At the HSE06 level, PbAlI5 in I-4 shows a computed band gap of 2.68 eV. At the evGW0 level, lithium strontium germanate (Li2SrGeO4) in I-42m shows a computed band gap of 7.51 eV. According to an optimally tuned hybrid with spin-orbit coupling, vacancy-ordered double perovskite cesium hafnium chloride has a computed band gap of 7.44 eV. In the lab, Cs2HfCl6 (Fm-3m) shows an optical gap of 5.6 eV (powder, photoluminescence excitation maximum of the intrinsic 375 nm emission). According to HSE06@PBE, GeBi2Sb2Te7 in P-3m1 (under uniaxial strain of -1.5% in the [11-20] direction) (remark: doubtful: the step to a band edge, which was taken from another method's bands, may not hold here) has a computed band gap of 0.40 eV.